HSE06 hybrid DFT predicts that Li₂Cu₂TiS₄ in I-42m has a V/N of 19.2 A^3/atom.
PET-OMat-S+D3(BJ) (machine-learned potential) gives GeSiC2 in P-4m2 a V/N of 11.1 A^3/atom.
PET-OMAD-S (machine-learned potential) gives TiMoN in I-4m2 a V/N of 11.7 A^3/atom.
r²SCAN+rVV10 gives Tl₂AgCuTe₂ in Pmn2₁ a V/N of 26.4 A^3/atom.
r²SCAN+rVV10 gives CaBe2P2 in P-3m1 a V/N of 15.9 A^3/atom.
r2SCAN meta-GGA gives Nb5N7 in Immm a V/N of 11.9 A^3/atom.
DFT-LDA gives CrSBr in Pmmn a V/N of 20.7 A^3/atom.
DFT (PBEsol) predicts that Au₃PbSi in Amm2 has a V/N of 20.7 A^3/atom.
r2SCAN meta-GGA gives Rh₂CuTl₂Sn in Cmmm a V/N of 19.9 A^3/atom.
DFT (PBE) gives GaBPSb in P3m1 (-4.5% uniaxial strain along [0001]) a V/N of 19.1 A^3/atom.
r²SCAN+rVV10 predicts that CsAgCl₃ in I4/mcm has a V/N of 26.8 A^3/atom. Experimentally, CsAgCl3 (I4/mmm) has a volume of 28.23 Å³/atom (diffraction).
DFT (PBE) predicts that wurtzite MgTe in P63mc has a V/N of 35.1 A^3/atom. Experimentally, it has a volume of 32.42 Å³/atom (diffraction).